CaNi₂Si (Pmmn) / DFT-r2SCAN / K_0: 82 GPa
TiRuIrAl (F4̄3m) / DFT (LDA) / K_0: 260 GPa
YPd₂Si (Pnma) / DFT-r2SCAN / K_0: 136 GPa
PrSi (Pnma) / DFT-r2SCAN / K_0: 79 GPa
PbPdP₂O₇ (Pnma) / DFT-r2SCAN / K_0: 49 GPa
Rh₂NbAl (P4/mmm) / DFT-r2SCAN / K_0: 228 GPa
HAsTeO₅ (P2₁/c) / r2SCAN+rVV10 / K_0: 40 GPa
KBaSeI (P4/mmm) / DFT-PBEsol / K_0: 26 GPa
Mg₂InB₂ (P6₃/mmc) / DFT-r2SCAN / K_0: 89 GPa
cubic V₃Si / DFT-r2SCAN / K_0: 206 GPa [observed: bulk modulus = 176 GPa (300 K)]
PtAuIn (Imma) / DFT-HSE06 / K_0: 119 GPa
Mg4Au4Al3Ga (P-43m) / DFT-PBEsol / K_0: 82 GPa